Simulation summary

lithium borocarbide (space group No. 194), +0.5% uniaxial deformation along [1$\bar{1}$00]
functional: PBEsol
B$_{0}$: 154 GPa

WSi$_{2}$Ru (space group No. 225)
functional: PET-OMAD-S (machine-learned potential)
B$_{0}$: 241 GPa

BiRhO$_{3}$ (space group No. 62)
functional: r2SCAN
B$_{0}$: 194 GPa

TmMgGa (space group No. 189)
functional: PBE
B$_{0}$: 62 GPa

ZrScCo$_{4}$Si$_{4}$ (space group No. 65)
functional: LDA
B$_{0}$: 196 GPa

Hg4Se3S (space group P-43m)
functional: PBEsol
B$_{0}$: 53 GPa

ScAl$_{2}$GaN$_{4}$ (space group No. 166)
functional: PBEsol
B$_{0}$: 238 GPa

Ni6CuB3 (space group P63mc)
functional: PBE
B$_{0}$: 212 GPa

lanthanum metaborate (space group No. 4)
functional: r2SCAN
B$_{0}$: 172 GPa

NiBe (space group Pm-3m)
functional: PBEsol
B$_{0}$: 197 GPa

ilmenite-type lithium metaarsenate
functional: PBE
B$_{0}$: 85 GPa

Rb$_{4}$IF$_{3}$ (space group No. 221)
functional: PBEsol
B$_{0}$: 16 GPa

TiVGe$_{2}$ (space group No. 123)
functional: MACE-MPA-0 (machine-learned potential)
B$_{0}$: 128 GPa

Th$_{2}$NH$_{3}$ (space group No. 164)
functional: r2SCAN
B$_{0}$: 140 GPa

RbLuTe$_{2}$ (space group No. 166)
functional: PET-OMAD-S (machine-learned potential)
B$_{0}$: 28 GPa

MoRu$_{2}$Al (space group No. 225)
functional: PBEsol
B$_{0}$: 265 GPa

AlBP$_{2}$ (space group No. 115)
functional: PET-OMAD-S (machine-learned potential)
B$_{0}$: 111 GPa

Tl$_{2}$PbHgTe$_{4}$ (space group No. 21)
functional: r2SCAN+rVV10
B$_{0}$: 30 GPa

Nb$_{3}$PS$_{3}$ (space group No. 176)
functional: r2SCAN
B$_{0}$: 97 GPa

titanium diselenide (space group No. 141)
functional: PBEsol
B$_{0}$: 51 GPa

alane (space group No. 167), at 1.5 gigapascals
functional: LDA
B$_{0}$: 49 GPa
observed: AlH3 (R-3c) at ambient pressure: bulk modulus = 40 GPa

NbCu (space group No. 194)
functional: PBEsol
B$_{0}$: 167 GPa

Zr$_{2}$MnIrSi$_{2}$ (space group No. 31)
functional: r2SCAN
B$_{0}$: 170 GPa

SrGaSn (space group No. 187)
functional: r2SCAN
B$_{0}$: 43 GPa

ScNi$_{2}$Be$_{3}$ (space group No. 191)
functional: r2SCAN
B$_{0}$: 142 GPa

HfTi$_{2}$B$_{6}$ (space group No. 166)
functional: PBEsol
B$_{0}$: 263 GPa

Zr$_{2}$TiFe$_{3}$Si$_{3}$ (space group No. 46), NSP calculation
functional: r2SCAN
B$_{0}$: 190 GPa

ZrTi$_{3}$O$_{8}$ (space group No. 21)
functional: PBEsol
B$_{0}$: 190 GPa

Ta (space group Im-3m), at 8 GPa
functional: PET-OMAD-S (machine-learned potential)
B$_{0}$: 205 GPa
observed: Ta (bcc, Im-3m) at ambient pressure: bulk modulus = 196 GPa (single crystal, 300 K, adiabatic)

MnP-type rhodium germanide
functional: r2SCAN
B$_{0}$: 169 GPa

delafossite CuGaO2 (space group R-3m)
functional: LDA
B$_{0}$: 195 GPa
observed: bulk modulus = 202 GPa (delafossite, powder)

Ag$_{5}$Ge$_{2}$ (space group No. 166)
functional: MACE-MPA-0 (machine-learned potential)
B$_{0}$: 72 GPa